DFT results

r2SCAN meta-GGA run on Nb3Te0.75Bi0.25 (Pm-3n, no. 223), disordered solid solution finished: average Nb–Te nearest-neighbor distance = 2.95 angstrom, average Nb–Bi nearest-neighbor distance = 2.98 angstrom
HSE06 hybrid DFT run on Ruddlesden-Popper Ba2ZrO4 (I4/mmm, no. 139), Ba_{Zr} center finished: (0/-2) defect level above the top of the valence band = 1.73 eV, (0/-2) defect level below the bottom of the conduction band = 2.88 eV
r2SCAN meta-GGA run on Mg2Ir2Si (P4/mbm, no. 127), neutral V_{Si} center, supercell size: 40 atoms finished: average DOS within approximately ±0.4 eV of the Fermi level = 0.287 states/eV per atom
PET-OMAD-S+D3(BJ) (machine-learned potential) run on W2S3Se (P21/m, no. 11), 2D sheet, layer count 1 finished: cleaving energy = 0.9 J/m2
r2SCAN meta-GGA run on Li2ClBr (P-4m2, no. 115), neutral V_{Br} center, supercell size: 32 atoms, reference: pure elements finished: formation energy E_f = 4.6 eV
rVV10 run on C23H12F3NO6S4 (P-1), at 2 GPa finished: volume per atom = 10 Å^3/atom; vs experiment: C23H12F3NO6S4 (P-1) at ambient pressure: volume = 12.19 Å³/atom (300 K, diffraction)
r2SCAN meta-GGA run on (110)-oriented ZnScRhO4 surface (Imma, no. 74), terminated by half a plane of Zn, with 2 O beneath, from the bulk band edges finished: VBM depth below vacuum = 4.5 eV
r²SCAN+rVV10 run on AlGeTe3 (P-31m), (0001) surface, ending in 3 Te over Ge finished: surface energy = 0.1 J/m2
r2SCAN meta-GGA run on lithium dihydrogen arsenate (Pna21, no. 33) (remark: signs depend on the cell's orientation) finished: piezoelectric coefficient d15 = -13.1 pC/N, piezoelectric coefficient d24 = 1.4 pC/N, piezoelectric coefficient d31 = -3.2 pC/N, piezoelectric coefficient d32 = 5.9 pC/N, piezoelectric coefficient d33 = -8.6 pC/N
r2SCAN meta-GGA run on Y7Pt2S2 (Imm2) finished: bulk modulus K = 67 GPa
r²SCAN+rVV10 run on scheelite-type YVO4 (I41/a) finished: mass per unit volume = 4.83 g/cm^3, ΔE vs. competing phases = 8 meV per atom, cohesive energy Ec = 6.77 eV/atom; vs experiment: YVO4 (I41/amd): density = 4.22 g/cm³ (298 K)
r2SCAN meta-GGA run on L12 Pt3Sn finished: formation energy from the elements = -0.4 eV/atom; vs experiment: formation enthalpy = -200 kJ/mol (at 298 K, by direct calorimetry)
HSE06 hybrid DFT run on K2LiAs (R3m, no. 160), at the lattice parameters of K2LiSb finished: computed direct band gap = 0.855 eV
r²SCAN+rVV10 shifted to the HSE06 gap run on C28H36N2O4S2 (P-1, no. 2) finished: direct absorption onset at α = 1 μm⁻¹ = 2.98 eV, computed offset of the absorption onset above the band gap = 0.17 eV, direct absorption onset at α = 10 μm⁻¹ = 2.99 eV, direct absorption coefficient at 589 nm = 0.00 per μm, ideal solar cell efficiency for a 0.5 μm thick absorber with direct absorption only = 4.5 %
r2SCAN meta-GGA run on MgSc2ZrO (P4/mmm) finished: unit-cell edge length a = 4.447 angstrom, c lattice constant = 4.554 angstrom, mass per unit volume = 4.084 g/cm^3, average nearest-neighbor distance = 2.418 angstrom
HSE06 hybrid DFT run on magnesium thiogallate (I-4, no. 82) finished: computed Eg (direct) = 3.91 eV, computed Eg (with SOC) = 3.90 eV